DFT results

According to r2SCAN meta-GGA, FrAgS (space group Cmcm) has a computed band gap Eg of 2.11 eV.
According to TPSSh, AlBP2 (space group P-4m2) (at 8 gigapascals) has a computed band gap Eg of 1.05 eV.
According to HSE06 hybrid DFT, NaMo6Cl13 (space group P-1) has a computed band gap Eg of 3.56 eV.
According to HISS, CoCu2 (space group P-3m1) has a computed band gap Eg of 0.00 eV.
According to TASK, CdZn2S2Se (space group C222) ((001) in-plane biaxial strain of +0.5%) has a computed band gap Eg of 2.20 eV.
At the HSE06 hybrid DFT level, NaLi3Np2Se6 (space group C2/m) shows a computed band gap Eg of 1.58 eV.
At the r2SCAN meta-GGA level, scheelite-type ZrGeO4 ((001) in-plane biaxial strain of -1.5%) shows a computed band gap Eg of 4.68 eV.
At the HSE06 hybrid DFT level, SrCrN2 (space group Cmce) shows a computed band gap Eg of 1.22 eV.
At the r²SCAN+SOC level, L10 FePt (sheared by +1.5% between the [110] and [001] axes) shows a computed band gap Eg of 0.00 eV.
At the DFT-LDA level, WMoS3Se (space group Pmc21) shows a computed band gap Eg of 0.94 eV.
According to DD-RSH-CAM, CaHfN2 (space group I-42d) has a computed band gap Eg of 3.94 eV.
According to GW (G₀W₀@r²SCAN), Ta2O5 (space group Pmmn) ([010] axis strained by +3%, remaining dimensions unchanged) has a computed band gap Eg of 3.59 eV. Experiment gives unstrained Ta2O5 (Amm2) a band gap of 4.0 eV (powder, diffuse reflectance).
According to r²SCAN+rVV10, TlGdTe2 (space group R-3m) has a computed band gap Eg of 0.84 eV.
At the optPBE-vdW level, BaSeBr (space group Immm) (on the lattice of BaSBr) shows a computed band gap Eg of 1.44 eV.
At the HSE06 hybrid DFT level, ZnScAlO4 (space group Imma) shows a computed band gap Eg of 5.20 eV.
According to HSE06 hybrid DFT, GdNi2B2C (space group I4/mmm) has a computed band gap Eg of 0.00 eV.
At the evGW@r²SCAN level, KNaBa2Br6 (space group R3) ((0001) in-plane biaxial strain of -0.75%) shows a computed band gap Eg of 7.67 eV.
According to DFT-LDA, B2 ZnY (space group Pm-3m) has a computed band gap Eg of 0.00 eV. As measured, ZnY (Pm-3m) has a band gap of 0 eV (a metal, no gap).
According to HSE06 hybrid DFT, Ba2PuS6 (space group P42/nmc) has a computed band gap Eg of 1.54 eV.
According to HSE06 hybrid DFT, Ba2ZnCd3Ge4 (space group C222) has a computed band gap Eg of 0.00 eV.
At the M08-HX level, SbIn3S4Te2 (space group Cm) shows a computed band gap Eg of 4.45 eV.
According to SCAN+rVV10, MnCu3 (space group Pm-3m) (remark: not the ground state) has a computed band gap Eg of 0.00 eV.
According to HSE06 hybrid DFT, Pb2(SeO4)F2 (space group C2/c) has a computed band gap Eg of 4.66 eV.
At the HSE06 hybrid DFT level, Ni2(O3)(SO4) (space group Pmn21) shows a computed band gap Eg of 4.05 eV.